compound  symmetry  case  method  remark  result  experiment
Ag2 Cu1 O4 P1  P1  hole carriers  r2SCAN+SOC  The undoped crystal's own electrons and holes change the coefficient by 10 μV/K or more up to 10¹⁹ per cm³ at 600 K and up to 10²⁰ at 900 K, and the second set's often at heavier doping and lower temperature too. Those values, of which some even have their sign reversed, hang on the gap, and on giving electrons and holes the same relaxation time. r2SCAN usually makes a gap too narrow. HSE06 gives these bands a gap of 1.60 eV  Seebeck coefficient at 300 K (doping 1e+18 per cm³) 667 μV/K; Seebeck coefficient at 300 K (doping 1e+19 per cm³) 470 μV/K; Seebeck coefficient at 300 K (doping 1e+20 per cm³) 277 μV/K; Seebeck coefficient at 300 K (doping 1e+21 per cm³) 112 μV/K  -
Ga2 S3  I4₁md  -  r2SCAN+rVV10  without LO-TO splitting  top optical phonon 411 cm⁻¹  Ga2 S3 (Cc): highest zone-centre phonon 411 cm⁻¹ (powder, infrared spectroscopy)
rhombohedral Fe₂(SO₄)₃  -  -  r2SCAN+U  -  mean Bader basin volume (Fe) 7.5 Å³; mean Bader basin volume (S) 3.4 Å³; mean Bader basin volume (O) 15.4 Å³  -
Bi1 Li3 Te4  Cmmm  -  hybrid DFT (HSE06)  -  density of states within about 0.2 eV of the Fermi level 0.156 states/eV per atom  -
K2 P2 S7 Sm1  C2  -  r2SCAN+rVV10 and r2SCAN  -  strongest Raman line 427 cm-1; strongest Raman line percent of area 16; strongest Raman line efficiency 350 ×10⁻⁹ per cm per sr; total Raman efficiency 2100 ×10⁻⁹ per cm per sr; mean electronic permittivity 4.11  -
Ba3 In9 Zn2  Immm  -  DFT (r2SCAN)  -  elastic constant (C44) 23.6 GPa; elastic constant (C55) 18.9 GPa; elastic constant (C66) 25.4 GPa  -
Na2CdZn3AlGaSe8  P1  -  hybrid DFT (HSE06)  -  mean electron mass 0.17 electron masses  -
H6 Ir1 Li3  Pnma  -  hybrid DFT (HSE06)  -  computed band gap 4.17 eV  -
Ag6 Ca1 O8  Fm3̄m  -  DFT (r2SCAN)  -  reflectance (450 nm) 31 %; reflectance (550 nm) 20 %; reflectance (633 nm) 20 %; reflectance (650 nm) 19 %  -
As1 F3 I1 Rb1  P1̄  -  DFT (r2SCAN)  -  quadrupole coupling size (As) 173 MHz; highest NQR line (As) 86.6 MHz; field gradient Vzz (I) -7.57 ×10²¹ V/m²; field gradient's asymmetry (I) 0.87; quadrupole coupling size (I) 126 MHz; highest NQR line (I) 34.0 MHz  -
Cu3 Ga8 W2  I4̄3d  -  DFT (r2SCAN)  -  states at Fermi level with spin-orbit coupling 0.24 per eV per atom  -
thermessaite (K₂Al(SO₄)F₃)  -  -  DFT (r2SCAN)  -  rms displacement along one axis at 0 K (K) 0.064 Å; rms displacement along one axis at 0 K (Al) 0.047 Å; rms displacement along one axis at 0 K (S) 0.045 Å; rms displacement along one axis at 0 K (O) 0.065 Å; rms displacement along one axis at 0 K (F) 0.063 Å  -
TiFePd6  P4/mmm  -  DFT (r2SCAN)  -  site moments (Ti) 0.06 μB; site moments (Fe) 3.64 μB  -
defect chalcopyrite CdGa₂Se₄  -  -  DFT (r2SCAN)  -  density 5.16 g/cm³; energy above competing phases -19 meV/atom; cohesive energy 3.16 eV/atom  density 5.32 g/cm³ (defect chalcopyrite)
TiSb2  Pnma  (101) surface  r2SCAN+rVV10  -  surface energy 0.89 J/m²  -
Cd1 Cu2 S3 Se1 Si1  Cm  vacancy on the Cu sublattice  r2SCAN with HSE06 band edges  -  transition level above valence band (0/-1) 0.12 eV; transition level below conduction band (0/-1) 1.97 eV  -
Fr1 I2 Tl1  R3̄m  -  r2SCAN+rVV10  -  energy of formation -1.18 eV per atom  -
Ag2 Hg1 Se2 Si1 Te2  C2  -  r2SCAN+rVV10 and r2SCAN  -  elastic constant (C11) 44.4 GPa; elastic constant (C12) 25.4 GPa; elastic constant (C13) 22.8 GPa; elastic constant (C22) 48.3 GPa; elastic constant (C23) 33.7 GPa; elastic constant (C33) 59.9 GPa  -
La10 Sb3 Te3  P6̄2m  -  r2SCAN+rVV10  -  interband ε2 (3 eV) 9.1; interband ε2 (5 eV) 8.6  -
VCl₃·6H₂O  P2₁/c  -  r2SCAN+U+rVV10  -  energy above hull 0.0 meV/atom; density 1.92 g/cm³  -
Sc3CoC4  Immm  (100) surface, ending in Sc3CoC4 over Sc3CoC4  DFT (r2SCAN)  -  tensile surface stress averaged over directions -0.4 N/m  -
cubic antiperovskite Ba₃SnO  -  La in dilute solid solution  r2SCAN+rVV10  it replaces Ba  heat of solution at saturation 0.39 eV; change of volume -12.7 Å³ per solute atom  -
monoclinic InTaO₄  -  -  r2SCAN+D4  -  energy of formation -2.68 eV per atom  -
Cs2 Cu1 Nb1 Se4  Fddd  -  DFT (r2SCAN)  -  energy of formation -1.17 eV per atom  -
Cl1 Er3 O3 Se1  R3̄m  -  r2SCAN+rVV10  -  barrier to sliding 1.12 meV/Å²; barrier to sliding, at the harder gap if there are two 1.12 meV/Å²  -
Mg1 O4 W1  P2/c  free carriers (electrons)  r2SCAN+SOC  -  Seebeck coefficient at 900 K (doping 1e+18 per cm³) -788 μV/K; Seebeck coefficient at 900 K (doping 1e+19 per cm³) -590 μV/K; Seebeck coefficient at 900 K (doping 1e+20 per cm³) -392 μV/K; Seebeck coefficient at 900 K (doping 1e+21 per cm³) -198 μV/K  -
Br3 I4 Nb3 Se1  P3m1  -  r2SCAN+rVV10  -  field gradient Vzz (Br) -12.5 ×10²¹ V/m²; field gradient's asymmetry (Br) 0.47; quadrupole coupling size (Br) 93.6 MHz; highest NQR line (Br) 48.5 MHz  -
C₁₂H₁₁Cl₂HgNO₃  P1̄  -  r2SCAN+rVV10  -  mean electron mass 6.20 electron masses  -
La4 Rh1 Zn1  F4̄3m  -  DFT (r2SCAN)  -  colour CIELAB (L*) 85; colour CIELAB (a*) -1; colour CIELAB (b*) 10; colour CIELAB (C*) 10  -
Cd1 Hg2 Mg1 Se4  I4̄2m  (110)-plane biaxial strain: +3%  SevenNet-0 (machine-learned potential)  -  volume 30.6 Å³ per atom  -
Hf1 Mo3 Nb2  P4/mmm  -  DFT (r2SCAN)  -  permittivity at 633 nm (ε1) -3.8; permittivity at 633 nm (ε2) 18  -
C₃₂H₂₆O₆  P1̄  -  r2SCAN+rVV10  -  volume 8.9 Å³ per atom  -